r2SCAN+rVV10 predicts that cubic ZrRu(100) on a cubic cesium hexachlorostannate (100) substrate (remark: this method failed a lab check: work of separation) has a work of separation of 0.49 J m-2.

HSE06 predicts that RbSr$_2$Ca$_3$ [P4/mmm, No. 123] (same cell size and shape as BaSr$_2$Ca$_3$) has a theoretical band gap of 0.0 eV.

r2SCAN+rVV10 gives Ba$_2$InTiS$_5$ [Cmc2$_1$, No. 36] a formation enthalpy of -1.8 eV atom⁻¹.

r2SCAN+rVV10 gives an ultrathin sheet of Ca$_2$In$_2$S$_5$ (180°-twisted bilayer, S-on-S stacking) an interlayer binding energy E$_b$ of the two sheets of 0.128 J m-2.

r2SCAN predicts that Th$_3$Ni$_3$Sn$_4$ [I-43d, No. 220] has a plasma frequency ω$_p$ of 1.41 eV, a Fermi-surface rms average of v$_F$ of 1.16 ×10⁵ m/s and a resistivity–mean free path product (ρλ) of 33.9 ×10⁻¹⁶ Ω m².

r2SCAN+rVV10 gives PtTeICl [P2$_1$/m, No. 11] an effective mass of electrons of 0.40 m_e.

HSE06 with spin–orbit coupling predicts that Zr2TiPd4As4 [Pm] has an intrinsic Seebeck coefficient along the direction of highest electrical conductivity at room temperature of -8 μV K⁻¹, an intrinsic Seebeck coefficient along the direction of highest electrical conductivity at 600 K of -15 μV K⁻¹, an intrinsic Seebeck coefficient along the direction of highest electrical conductivity at 900 K of -18 μV K⁻¹, an intrinsic Seebeck coefficient along the second most conductive axis at room temperature of 9 μV K⁻¹, an intrinsic Seebeck coefficient along the second most conductive axis at 600 K of 17 μV K⁻¹ and an intrinsic Seebeck coefficient along the second most conductive axis at 900 K of 27 μV K⁻¹.

r2SCAN predicts that YMoFe$_{11}$ [Imm2, No. 44] has a V$_{zz}$(Y) of 1.35 ×10²¹ V/m², an EFG asymmetry (Y) of 0.24, a V$_{zz}$(Mo) of 6.52 ×10²¹ V/m², an EFG asymmetry (Mo) of 0.91, a modulus of the molybdenum nuclear quadrupole coupling e²Qq/h of 3.47 MHz and a highest-frequency Mo NQR line of 0.931 MHz.

r2SCAN predicts that Cs$_2$CuVS$_4$ [Fddd, No. 70] has a band gap E$_g$ neglecting spin-orbit coupling (r2SCAN) of 1.44 eV.

r2SCAN predicts that a (100) slab of Ca$_2$Fe$_2$Si$_2$C [C2/m, No. 12] (terminated by half a layer of C over Ca) has a surface energy per unit area of 1.6 J m-2.

r2SCAN gives Zr$_4$IrCu$_3$ [R-3m, No. 166] a worst-axis ρ$_{0λ}$ of 15.8 ×10⁻¹⁶ Ω m².

r2SCAN gives Sc$_6$CoNi [Pmmm, No. 47] an average DOS within approximately ±0.4 eV of the Fermi level of 0.822 states/eV per atom, a spin polarization ratio near the Fermi energy of 35.04 % and a largest atomic spin magnetic moment of 1.285 Bohr magnetons.

PET-OMat-S (machine-learned potential) gives Cd$_2$SSe [R3m, No. 160] ((0001) plane strained biaxially by -1.5%) a volume per atom of 27 A^3/atom.

r2SCAN gives Ba4IrAg2 [C2/m] a V$_{zz}$(Ag) of 6.53 ×10²¹ V/m² and an EFG asymmetry (Ag) of 0.08.

r2SCAN+rVV10 predicts that RuSe$_2$ [Pnnm, No. 58] has a formation enthalpy of -0.5 eV atom⁻¹. Experimentally, RuSe2 (Pa-3) has a formation enthalpy of -160 kJ/mol (at 298 K, from decomposition pressures).

r2SCAN+rVV10, without spin-orbit coupling, over all directions gives CaCdF$_4$ [I4$_1$/amd, No. 141] an effective mass of electrons of 0.54 m_e.

HSE06 predicts that Cd5HgTe6 [P31m] has an effective mass of electrons of 0.09 m_e.

LDA predicts that SnGe4S3Te2 [R3m] (+2.4% biaxial strain in the (0001) plane) has a ΔE vs. the undeformed cell of 8.339 meV/atom and an average of the two in-plane principal stresses (tension taken as positive) of 2.384 GPa.

r2SCAN+U+rVV10 shifted to the HSE06 gap predicts that HgMnBr$_5$ [P-1, No. 2] has a theoretical excess of the optical onset over the energy gap of 0.28 eV, a lowest photon energy with direct absorption coefficient α$_{dir}$ ≥ 10 μm⁻¹ of 1.56 eV, an α$_{dir}$(589 nm) of 18 per μm and a maximum theoretical PV efficiency for a 0.5-micrometer-thick absorber (direct absorption only) of 24.8 %.

r2SCAN+U gives RbCeTa$_2$O$_7$ [P4/mmm, No. 123] a Ce spin moment magnitude (with SOC) of 0.95 Bohr magnetons.

r2SCAN+rVV10 gives Sr$_4$GeTe$_5$ [I4, No. 79] a phonon cut-off frequency ν$_{max}$ of 177 1/cm, a frequency of the uppermost LO branch as q → 0 of 177 1/cm, an average phonon frequency ⟨ω⟩ of 96 1/cm, a Debye temperature from the mean phonon frequency of 184 K, a maximum phonon gap of 0 1/cm and a phonon zero-point energy E$_{ZP}$ of 17.8 meV/atom.

r2SCAN+rVV10 gives Pd$_3$InSb$_8$ [R-3, No. 148] a shear modulus of 31.4 GPa, an elastic modulus (E) of 83.8 GPa, a Poisson's ratio of 0.34, a calculated density of 8.00 g cm⁻³, a bulk modulus B of 85.0 GPa and a universal elastic anisotropy index of 0.74.

optB88-vdW predicts that Ba$_2$CuZnGa$_2$ [P-6m2, No. 187] has a formation enthalpy of -0.4 eV atom⁻¹.

HSE06 predicts that Ti$_3$HfCN$_3$ [P4/mmm, No. 123] (remark: without LO-TO splitting) has a highest phonon wavenumber at q = 0 (without LO–TO splitting) of 737 1/cm.

LDA predicts that TiFeNiAl [F-43m, No. 216] has a magnetic moment per atom of 0.0 Bohr magnetons per atom.

diffusion Monte Carlo on cohesion (with LDA's fixed nodes, against r2SCAN) predicts that Y$_2$ScZrO$_5$N [P31m, No. 157] has a DMC correction to the cohesive energy of 0.04 eV atom⁻¹.

r2SCAN+rVV10 predicts that R-3c Al2O3(0001) on P63/mmc GaSe(0001) has a work of separation of 0.33 J m-2, a minimum distance across the interface d$_{min}$ of 2.92 Å and an interface dipole barrier of 0.57 eV.

r2SCAN+U+rVV10 predicts that KMnInBr4 [P21/m] has a maximum integrated spin magnetization within an atomic sphere of 4.39 Bohr magnetons.

r2SCAN predicts that Cr3NiN [P21/m] has a number of electrons in occupied 3d states per Cr atom of 4.9, a DOS-weighted average of E − E$_F$ over occupied Cr 3d states of -2.23 eV, a number of electrons in occupied 3d states per Ni atom of 8.8, a DOS-weighted average of E − E$_F$ over occupied Ni 3d states of -2.18 eV, a number of electrons in occupied 2p states per N atom of 4.2 and a DOS-weighted average of E − E$_F$ over occupied N 2p states of -5.63 eV.

r2SCAN+rVV10 gives 66Al$_2$O$_3$–34Li$_2$O glass (mol%) (remark: a learned potential made the glass) a mass density (ρ) of 2.721 g cm⁻³, an elastic modulus (E) of 115.662 GPa, a cation coordination number (mean) of 4.130, a bond length (mean) of 1.848 Å and a formation energy E$_f$ of -3.010 eV atom⁻¹.

HSE06 predicts that Cs$_3$SbO$_4$ [Imm2, No. 44] (remark: doubtful: two programs disagree under PBEsol) has a volume per atom of 27 A^3/atom.

LDA predicts that LiC$_2$N$_3$ [Cmcm, No. 63] (remark: doubtful) has a harmonic mean of the directional hole effective masses of 2.362 m_e.